Calculations on anti-CdI2-type dititanium oxide with DFT-PBE yield an atomic volume of 12 Å^3/atom. Calculations on GaBNP [P3m1] (+3.6% equibiaxial strain in (0001)) with TPSS yield a strain energy per atom of 34.95 meV per atom and an average in-plane stress (σ_xx + σ_yy)/2 (tensile > 0) of 12.48 GPa. Calculations on RbTaAs2 [R-3m] with DFT (r2SCAN) yield a B_0 of 54 GPa. Calculations on SrGaSiH [P3m1] with DFT-PBEsol yield an a of 4.147 Å, a c of 4.838 Å, a calculated density of 4.296 g cm⁻³ and a mean nearest-neighbor separation of 2.098 Å. When it is measured, a = 4.188, c = 5.003 Å (diffraction). Calculations on Mg2TiRh5B2 [P4/mbm] with DFT (r2SCAN) yield a calculated density of 8.12 g cm⁻³, a formation energy ΔE_cp relative to the most competing phases of 2 meV per atom, a cohesive energy E_c of 5.46 eV/atom and a DOS at E_F of 0.23 per eV per atom. With DFT (r2SCAN), we obtain for La2MgO4 [I4/mmm] a pressure coefficient of the mean refractive index of 0.88 10⁻³ per GPa, a largest stress-optical coefficient of 2.35 per TPa, a max. AOFM for longitudinal acoustic waves of 0.48 10⁻¹⁵ s³/kg and a max. Brillouin FOM (n⁷p²/ρv) of 39.9 10⁻⁹ m² s/kg. Calculations on MgCu2-type SrAl2 [Fd-3m] with DFT-PBE yield a calculated density of 3.31 g cm⁻³, a formation energy ΔE_cp relative to the most competing phases of 7 meV per atom, a cohesive energy E_c of 3.08 eV/atom and a DOS at E_F of 0.49 per eV per atom. When SrAl2 (orthorhombic, Imma) is measured, the density is 3.12 g/cm³. With r2SCAN+U, we obtain for TbMnO4 [I41/amd] an atomic volume of 13 Å^3/atom.